Simulation summary

Q: What does PBEsol give for AlCaSiH (space group P3m1, No. 156)?
A: The K0 is 56 GPa.

Q: What does GW (G0W0 from r2SCAN) give for Bi2TeS2 (space group R3m) (start: r²SCAN)?
A: The theoretical electronic band gap is 1.4 eV.

Task: estimate the HSE06 result for GaAgCs2Br6 (space group R-3m, No. 166).
Answer: theoretical minimum direct band gap 1.82 eV

Q: What does PBE give for AuPdNpGe2 (space group I-4m2, No. 119)?
A: The maximum local magnetic moment is 3.81 Bohr magnetons, the magnetization is 0.00 T, the magnitude of the spin polarization at the Fermi level is 0.0 % and the energy by which FM order is favored over the best competing order is -14 meV per magnetic atom.

As measured, BiCdO2Br (alloy, I4/mmm) has a band gap of 2.76 eV (nanostructure, diffuse reflectance).
Task: estimate the HSE06 result for BiCdO2Br (space group P21/m).
Answer: theoretical electronic band gap 3.7 eV

Task: estimate the G0W0 from r2SCAN, before the exciton result for ZrSnCl6 (space group P31c).
Answer: one-shot GW bandgap before subtracting the exciton binding energy 4.96 eV

When unstrained ZnO (zinc blende, F-43m) is measured, the band gap is 3.27 eV.
Q: What does WC give for ZnO (space group F-43m, No. 216) ((001) biaxial strain, ε = +2%)?
A: The theoretical electronic band gap is 0.5 eV.

Experiment gives LiF (Fm-3m) a volume of 8.17 Å³/atom (diffraction).
Q: What does r2SCAN+rVV10 give for LiF (space group Amm2, No. 38)?
A: The atomic volume is 9 Å3/atom.